Computed values

Calculations on BMgPd3 (space group Cm, no. 8) with r2SCAN meta-GGA yield an energy above the convex hull of 58 meV per atom, a cohesive energy E_c of 4.52 eV per atom, a density of states at the Fermi level of 0.21 per eV per atom, a band-structure Sommerfeld coefficient γ_band of 2.50 mJ/(mol K²) and a mass density of 8.40 g/cc.
With PBEsol+DMFT, we obtain for AlCo3Pt2 (space group P2/m, no. 10) (in the unit cell of FeCo3Pt2) an electronic specific-heat coefficient γ of 32.928 mJ/(mol K²).
With r²SCAN+rVV10, we obtain for CeNp3S8Tl3 (space group R-3m, no. 166) an energy above the convex hull of 50 meV per atom, a cohesive energy E_c of 4.98 eV per atom, a density of states at the Fermi level of 0.55 per eV per atom, a band-structure Sommerfeld coefficient γ_band of 19.5 mJ/(mol K²), a mass density of 6.68 g/cc and an energy of formation including the spin-orbit interaction of -1.512 eV per atom.
With a learned potential, harmonic, on a structure that the potential relaxed and DFT didn't, we obtain for TaP (space group P-6m2) an ω_upper/ω_lower of the lowest phonon gap (MLIP, 1 if none) of 1.59, a zero-point energy from a machine-learned potential of 48.3 meV per atom and a vibrational entropy at 298 K from a machine-learning potential of 48.6 J/(mol K).
With PBEsol+DMFT, we obtain for CoMn2V3 (space group P4/mmm, no. 123) an electronic specific-heat coefficient γ of 37.248 mJ/(mol K²).
With PBEsol+DMFT, we obtain for FeTa(110) (space group Pm-3m, no. 221) (6.4 Å thick film) an electronic specific-heat coefficient γ of 5.332 mJ/(mol K²).
Calculations on AuCa2NRh (space group P4/mmm, no. 123) with PBEsol+DMFT yield an electronic specific-heat coefficient γ of 4.440 mJ/(mol K²).
Calculations on Co4Cu5Ni (space group P3m1, no. 156) with PBEsol+DMFT yield an electronic specific-heat coefficient γ of 115.8 mJ/(mol K²).
With PBEsol+DMFT, we obtain for MoFe4Au (space group F-43m) an electronic specific-heat coefficient γ of 84.18 mJ/(mol K²).
Calculations on CaIrNiP2 (space group I-4m2, no. 119) with PBEsol+DMFT yield an electronic specific-heat coefficient γ of 8.265 mJ/(mol K²).
With r2SCAN meta-GGA, we obtain for GeSb2Sc5 (space group Pnma, no. 62) an energy above the convex hull of 0.0 meV per atom, a cohesive energy E_c of 4.60 eV per atom, a density of states at the Fermi level of 0.76 per eV per atom, a band-structure Sommerfeld coefficient γ_band of 14.40 mJ/(mol K²), a mass density of 5.04 g/cc and an energy of formation including the spin-orbit interaction of -0.963 eV per atom.
With PBEsol+DMFT, we obtain for NiS4Y5 (space group I4/m, no. 87) an electronic specific-heat coefficient γ of 17.75 mJ/(mol K²).
Calculations on Nb2PtTi3 (space group Cmmm, no. 65) with r2SCAN meta-GGA yield an energy above the convex hull of 94 meV per atom, a cohesive energy E_c of 5.80 eV per atom, a density of states at the Fermi level of 1.06 per eV per atom, a band-structure Sommerfeld coefficient γ_band of 14.94 mJ/(mol K²), a mass density of 8.81 g/cc and an energy of formation including the spin-orbit interaction of -0.369 eV per atom.
With r²SCAN+U+rVV10, quasi-harmonic to first order, at constant pressure, with the electrons' part, if any, we obtain for Br8K2Mn3 (space group R-3m, no. 166) a heat capacity at constant pressure at room temperature (r2SCAN+U) of 322 J/(mol K).
Calculations on amorphous Co53Fe27B12Si8 with r2SCAN meta-GGA (remark: a learned potential made the glass) yield a vibrational contribution to the entropy at room temperature of 3.18 k_B per atom and a zero-point vibrational energy (ZPVE) of 44.9 meV per atom.
Calculations on GaIrNi (space group P3m1, no. 156) with r2SCAN meta-GGA yield an energy above the convex hull of 34 meV per atom, a cohesive energy E_c of 5.16 eV per atom, a density of states at the Fermi level of 0.51 per eV per atom, a band-structure Sommerfeld coefficient γ_band of 3.63 mJ/(mol K²), a mass density of 13.82 g/cc and an energy of formation including the spin-orbit interaction of -0.278 eV per atom.
Calculations on Nb4N5 (space group I4/m) with r²SCAN, harmonic, at constant volume yield a C_V(298 K) from r2SCAN harmonic phonons of 167.4 J/(mol K).
Calculations on Co3Si (space group Pm-3m, no. 221) ((111)-plane biaxial strain: +1.5%) with PBEsol+DMFT yield an electronic specific-heat coefficient γ of 32.184 mJ/(mol K²).
With PBEsol, quasi-harmonic to first order, at constant pressure, with the electrons' part, if any, we obtain for A15 IrMo3 a heat capacity at constant pressure at 300 K by PBEsol of 99.6 J/(mol K).
Calculations on Sb4SnTe7 (space group P-3m1, no. 164) with r²SCAN+rVV10 yield an isochoric heat capacity C_V at T = 50 K of 184 J/(mol K), an isochoric heat capacity C_V at T = 100 K of 260 J/(mol K), an isochoric heat capacity C_V at T = 200 K of 289 J/(mol K), an isochoric heat capacity C_V at T = 298 K of 294 J/(mol K), an isochoric heat capacity C_V at T = 600 K of 298 J/(mol K) and an isochoric heat capacity C_V at T = 1000 K of 299 J/(mol K).
With r2SCAN meta-GGA, we obtain for B2CrTa2 (space group P4/mbm, no. 127) an energy above the convex hull of 0.0 meV per atom, a cohesive energy E_c of 7.08 eV per atom, a density of states at the Fermi level of 0.27 per eV per atom, a band-structure Sommerfeld coefficient γ_band of 3.20 mJ/(mol K²), a mass density of 12.82 g/cc and an energy of formation including the spin-orbit interaction of -0.730 eV per atom.
Calculations on F5Li2Mn (space group C2/c, no. 15) with r²SCAN+U yield an isochoric heat capacity C_V at T = 50 K of 23.2 J/(mol K), an isochoric heat capacity C_V at T = 100 K of 70.4 J/(mol K), an isochoric heat capacity C_V at T = 200 K of 134.4 J/(mol K), an isochoric heat capacity C_V at T = 298 K of 163.2 J/(mol K), an isochoric heat capacity C_V at T = 600 K of 188.8 J/(mol K) and an isochoric heat capacity C_V at T = 1000 K of 195.2 J/(mol K).
With r²SCAN, harmonic, at constant volume, we obtain for Bi2MgO6Sn (space group P21/c, no. 14) a C_V(298 K) from r2SCAN harmonic phonons of 205 J/(mol K).
Calculations on HfMoNi6 (space group P-6m2, no. 187) with r2SCAN meta-GGA yield an energy above the convex hull of 41 meV per atom, a cohesive energy E_c of 5.23 eV per atom, a density of states at the Fermi level of 0.62 per eV per atom, a band-structure Sommerfeld coefficient γ_band of 11.76 mJ/(mol K²), a mass density of 10.8 g/cc and an energy of formation including the spin-orbit interaction of -0.240 eV per atom.
With r2SCAN meta-GGA, we obtain for monoclinic lutetium sesquioxide (Lu2O3) an isochoric heat capacity C_V at T = 50 K of 21.5 J/(mol K), an isochoric heat capacity C_V at T = 100 K of 47.5 J/(mol K), an isochoric heat capacity C_V at T = 200 K of 83.0 J/(mol K), an isochoric heat capacity C_V at T = 298 K of 101.0 J/(mol K), an isochoric heat capacity C_V at T = 600 K of 117.5 J/(mol K) and an isochoric heat capacity C_V at T = 1000 K of 122.0 J/(mol K). Experimentally, Lu2O3 (Ia-3) has a heat capacity of 101.8 J/(mol K) (298.15 K, evaluated compilation).
With r2SCAN meta-GGA, we obtain for Co3Pt (space group Pmmn, no. 59) an energy above the convex hull of 21 meV per atom, a cohesive energy E_c of 5.06 eV per atom, a density of states at the Fermi level of 0.51 per eV per atom, a band-structure Sommerfeld coefficient γ_band of 4.80 mJ/(mol K²), a mass density of 12.87 g/cc and an energy of formation including the spin-orbit interaction of -0.092 eV per atom.
With r²SCAN+rVV10, we obtain for chalcopyrite CdSnP2 (space group I-42d) an isochoric heat capacity C_V at T = 50 K of 30.8 J/(mol K), an isochoric heat capacity C_V at T = 100 K of 54.4 J/(mol K), an isochoric heat capacity C_V at T = 200 K of 81.2 J/(mol K), an isochoric heat capacity C_V at T = 298 K of 90.4 J/(mol K), an isochoric heat capacity C_V at T = 600 K of 97.2 J/(mol K) and an isochoric heat capacity C_V at T = 1000 K of 98.8 J/(mol K).
With PBEsol+DMFT, we obtain for AlFeGaSc4Zn (space group R3m, no. 160) an electronic specific-heat coefficient γ of 13.104 mJ/(mol K²).
Calculations on Ba2InBiAs (space group P21/m) with r²SCAN+rVV10 yield an energy above the convex hull of 99 meV per atom, a cohesive energy E_c of 3.50 eV per atom, a density of states at the Fermi level of 0.44 per eV per atom, a band-structure Sommerfeld coefficient γ_band of 5.25 mJ/(mol K²), a mass density of 5.81 g/cc and an energy of formation including the spin-orbit interaction of -0.958 eV per atom.
With r2SCAN meta-GGA, we obtain for Ba4LaO12Ru3 (space group C2/m, no. 12) a vibrational contribution to the entropy at 50 K of 62 J/(mol K), a vibrational contribution to the entropy at 100 K of 174 J/(mol K), a vibrational contribution to the entropy at 200 K of 372 J/(mol K), a vibrational contribution to the entropy at 298 K of 524 J/(mol K), a vibrational contribution to the entropy at 600 K of 838 J/(mol K) and a vibrational contribution to the entropy at 1000 K of 1084 J/(mol K).
Calculations on FePd2Zr6 (space group P-62m, no. 189) with r2SCAN meta-GGA yield an energy above the convex hull of 100 meV per atom, a cohesive energy E_c of 5.48 eV per atom, a density of states at the Fermi level of 1.02 per eV per atom, a band-structure Sommerfeld coefficient γ_band of 21.69 mJ/(mol K²) and a mass density of 7.69 g/cc.
With r2SCAN meta-GGA, we obtain for TaNb2Fe5B2 (space group P4/mbm) an energy above the convex hull of 154 meV per atom, a cohesive energy E_c of 5.87 eV per atom, a density of states at the Fermi level of 0.33 per eV per atom, a band-structure Sommerfeld coefficient γ_band of 7.9 mJ/(mol K²), a mass density of 9.67 g/cc and an energy of formation including the spin-orbit interaction of -0.216 eV per atom.